DFT results

Ca2TiBiO6 (space group R3, No. 146) (at the lattice parameters of Ca2SnBiO6) was studied in DFT (r2SCAN), where its D(E) averaged from about 0.2 eV below to about 0.2 eV above E_F equals 0.372 states/eV per atom.
Within DFT (r2SCAN), LiCaPt2Si2 (space group P-3m1, No. 164) is found to have a shortest Pt–Si bond length of 2.41 Å, a shortest Li–Si bond length of 2.72 Å and a shortest Ca–Pt bond length of 3.24 Å.
Within MEAM (force field), CrCo8 (space group I4/mmm) is found to have a volume of 11.1 A^3/atom.
Ba5CaTe6 (space group C2/m, No. 12) (at T = 300 K) was studied in r2SCAN+rVV10, where its median heat-carrier MFP equals 30 nm, its median group velocity of heat-carrying phonons equals 1.6 km s⁻¹ and its median lifetime of the phonons responsible for heat conduction equals 16 ps.
LaPtGe2 (space group Cmcm) (+3.6% uniaxial strain along [010]) was studied in DFT (r2SCAN), where its longest Ge–neighbour distance in the first coordination sphere equals 2.558 Å and its mean ε_trans equals -1.293 %.
Within PET-OMat (a learned potential that was trained on PBE), at its own relaxed structure and not DFT's, chiolite (Na5Al3F14) is found to have a formation energy of -3.23 eV atom⁻¹. Measurements on it find a formation enthalpy of -7580 kJ/mol, or -3.57 eV/atom (298 K, thermochemical tables).
CsSc3(SeO3)2F6 (space group P-3m1, No. 164) was studied in DFT (r2SCAN), where its n(Cs 5p) per atom summed over filled states equals 6.0, its normalized first moment of the occupied Cs 5p projected density of states about the VBM equals -5.53 eV, its n(Sc 3d) per atom summed over filled states equals 1.1, its normalized first moment of the occupied Sc 3d projected density of states about the VBM equals -3.73 eV, its n(Se 4p) per atom summed over filled states equals 2.1 and its normalized first moment of the occupied Se 4p projected density of states about the VBM equals -4.37 eV.
Within DFT (r2SCAN), Zr5Ge3N (space group P6_3/mcm, No. 193) is found to have a bulk modulus of 151 GPa.